Calculated properties

r2SCAN meta-GGA run on Al3NP2 (#21) finished: calculated largest eigenvalue gap in the neighborhood of the Fermi level = 0.342 eV, calculated electronic gap between occupied and empty levels = 0.342 eV
DFT (PBEsol) run on chalcopyrite AlCuSe2 (#122), Te(Se) center, 1/16 substitution finished: calculated largest eigenvalue gap in the neighborhood of the Fermi level = 0.924 eV, calculated electronic gap between occupied and empty levels = 0.924 eV; vs experiment: undoped AlCuSe2 (I-42d): band gap = 2.67 eV (295 K)
r2SCAN meta-GGA run on ordered Mg0.25Zn0.75O (#25), N(O) center (next to 2 Mg and 2 Zn), dopant: N, 25% (remark: doubtful) finished: calculated largest eigenvalue gap in the neighborhood of the Fermi level = 0.206 eV; vs experiment: Mg0.25Zn0.75O (alloy, P63mc): band gap = 3.83 eV (film, optical absorption)
HSE06@PBE run on GaInO4Zn (#160), neutral In(Ga) center, calculated in a cell of 28 atoms finished: calculated largest eigenvalue gap in the neighborhood of the Fermi level = 2.990 eV, calculated electronic gap between occupied and empty levels = 2.990 eV; vs experiment: undoped GaInO4Zn (R-3m): band gap = 3.27 eV (powder, optical gap)
DFT-LDA run on MgO3Zn2 (#156), Ni(Zn) center (site 1 of 2), dopant: Ni, 12.5% finished: calculated largest eigenvalue gap in the neighborhood of the Fermi level = 0.469 eV, calculated electronic gap between occupied and empty levels = 0.000 eV; vs experiment: MgO3Zn2 (alloy, P63mc): band gap = 3.99 eV (film, optical transmission)
DFT (PBEsol) run on CdZnTe2 (P3m1), As substituting for Te (next to 1 Cd and 3 Zn), 25% As finished: calculated largest eigenvalue gap in the neighborhood of the Fermi level = 0.432 eV, calculated electronic gap between occupied and empty levels = 0.000 eV
HSE06 hybrid DFT run on rock-salt SnSe (Fm-3m) finished: calculated largest eigenvalue gap in the neighborhood of the Fermi level = 0.334 eV, calculated electronic gap between occupied and empty levels = 0.334 eV; vs experiment: SnSe (layered orthorhombic, Pnma): band gap = 0.86 eV (298 K)
GFN1-xTB (tight binding) run on Nb2W2MoS10, sheet finished: calculated largest eigenvalue gap in the neighborhood of the Fermi level = 1.212 eV, calculated electronic gap between occupied and empty levels = 0.000 eV
DFT-LDA run on 4H-CSi, +1% biaxial strain in the (0001) plane finished: calculated largest eigenvalue gap in the neighborhood of the Fermi level = 2.271 eV, calculated electronic gap between occupied and empty levels = 2.271 eV; vs experiment: unstrained CSi (4H, P63mc): band gap = 3.26 eV (300 K)
HSE06@PBE run on SSeW, neutral V(S) center (site 2 of 3) in a sheet, calculated in a cell of 27 atoms finished: calculated largest eigenvalue gap in the neighborhood of the Fermi level = 1.675 eV, calculated electronic gap between occupied and empty levels = 1.675 eV
HSE06 hybrid DFT run on ordered Sn0.5Si0.5O2 (#7), neutral O(i) center, calculated in a cell of 24 atoms finished: calculated largest eigenvalue gap in the neighborhood of the Fermi level = 3.966 eV, calculated electronic gap between occupied and empty levels = 3.966 eV
HSE06+D3(BJ)-ATM run on Ca2F6Sr (#139) finished: calculated largest eigenvalue gap in the neighborhood of the Fermi level = 9.158 eV, calculated electronic gap between occupied and empty levels = 9.158 eV